First-principles data

Crystal; Symmetry; Case; Method; Remark; Result; observed
AsLaPd2Sb; P4/nmm; -; DFT (r2SCAN); -; "La-site Vzz -2.67 ×10²¹ V/m²; (Vxx − Vyy)/Vzz at the La site 0.00; La quadrupolar coupling magnitude 13.3 MHz; highest La NQR frequency 2.85 MHz; Sb-site Vzz 3.03 ×10²¹ V/m²; (Vxx − Vyy)/Vzz at the Sb site 0.00"; -
Pd2PtAg2Au2; C2/m; -; DFT (r2SCAN); -; ρλ product along the least favorable axis 20.4 ×10⁻¹⁶ Ω m²; -
GeHK; P21/m; T/K = 300; r2SCAN+rVV10; -; "third- to second-order force ratio F3/F2 in percent at classical thermal displacements 23; four-phonon share of heat-carrying phonon scattering in per cent 11; tunnelling contribution as a percentage of thermal conductivity 4"; -
F2OSb2Sr2Ti2; I4/mmm; +0.75% isotropic strain within the (001) plane; PET-OMat-S (machine-learned potential); without LO-TO splitting; highest Γ-point phonon frequency 444 cm^-1; -
C5H5N3OS; P21/c; -; r2SCAN+rVV10; -; "mean Bader atomic volume of carbon 9.0 Å³; mean Bader atomic volume of hydrogen 4.8 Å³; mean Bader atomic volume of oxygen 17.8 Å³; mean Bader atomic volume of nitrogen 16.2 Å³; mean Bader atomic volume of sulfur 25.9 Å³"; -
MoSeTe; Pnma; -; r2SCAN+D4; -; "shear elastic modulus 28 GPa; Young's modulus 68 GPa"; -
Ruddlesden-Popper Sr2SnO4; I4/mmm; -; GW (G₀W₀@r2SCAN); -; calculated energy band gap 5.2 eV; Sr2SnO4 (Cmce): optical gap 4.6 eV (roughly, at an unstated temperature, by optical absorption)
As5B2Ga2In; R3m; -; hybrid DFT (HSE06); -; E_f 0.0 eV per atom; -
ReTi2V9; Cmmm; -; DFT (r2SCAN); -; calculated energy band gap 0.0 eV; -
distrontium cuprate; Immm; +2.4% isotropic strain within the (001) plane; HSE12; without LO-TO splitting; highest Γ-point phonon frequency 518 cm^-1; -
AlCuMg14O16; Pmmm; -; DFT (r2SCAN); -; "root-mean-square displacement of Cu along one axis at 0 K 0.048 angstrom; root-mean-square displacement of Mg along one axis at 0 K 0.047 angstrom; root-mean-square displacement of Al along one axis at 0 K 0.049 angstrom; root-mean-square displacement of O along one axis at 0 K 0.051 angstrom"; -
Ag5HfMg4; P4/mmm; -; PET-OMat-S (machine-learned potential); -; bulk modulus 70 GPa; -
CuBS2(101) (I-42d)/InBO3(10-11) (R-3c); -; -; r2SCAN+rVV10; -; "interface separation energy 1.27 J m-2; shortest interatomic distance across the interface 1.34 angstrom; dipole-induced potential shift at the interface 1.31 eV"; -
GdO8Se2Tl; P-3m1; -; DFT (r2SCAN); -; "mean Bader atomic volume of thallium 30.4 Å³; mean Bader atomic volume of gadolinium 14.9 Å³; mean Bader atomic volume of selenium 8.5 Å³; mean Bader atomic volume of oxygen 18.3 Å³"; -
(110)-oriented dicalcium manganate surface; I41/acd; terminated by O over Ca4Mn2O6; r2SCAN+U; -; magnetic moment within the atomic spheres of the uppermost Mn atoms 2.45 Bohr magnetons; -
AgZn on 3C-SiC(001); -; -; DFT (r2SCAN); -; γ_int 1.58 J m-2; -
I8K6Sr; Fm-3m; -; DFT (r2SCAN); -; "ρ 3.13 g cm⁻³; decomposition energy (negative if stable) 1 meV per atom; cohesive energy 2.89 eV per atom"; -
BaO8V3; C2/m; in the CaV3O8 lattice; DFT (r2SCAN); -; largest on-site spin moment 0.897 Bohr magnetons; -
LaNiGa3; I-4m2; -; DFT (r2SCAN); -; ρ 7.26 g cm⁻³; -
Cu2SSeTeZr; C2/m; -; DFT (r2SCAN); -; "Fröhlich polaron constant α of conduction electrons 0.435; polaronic binding energy of a conduction electron 11 meV; electron polaron effective mass 0.88 m₀; hole–LO-phonon Fröhlich coupling αh 0.281; h⁺ polaron binding energy 7.2 meV; hole effective mass including the polaron correction 0.32 m₀"; -
CoHf4Mn3; P2/m; -; DFT (r2SCAN); -; ρλ product along the least favorable axis 33.2 ×10⁻¹⁶ Ω m²; -
KSi2P3; C2/c; -; r2SCAN with spin–orbit coupling; -; "spin splitting of the valence band 0.00 meV; valence-band linear Rashba/Dresselhaus spin-splitting coefficient 0.00 eV Å; conduction-band spin splitting 0.00 meV; coefficient α of the linear-in-k spin splitting in the conduction band 0.00 eV Å"; -
Br2Cl5Cu2Rb3; I4/mmm; -; r2SCAN+rVV10; -; E_f -1.5 eV per atom; -
ordered Mg0.25Cd0.75S; P-43m; -; DD-r2SCANH with spin-orbit coupling; -; minimum direct energy gap less the fundamental gap with the dielectric-dependent hybrid DD-r²SCANH 0.00 eV; -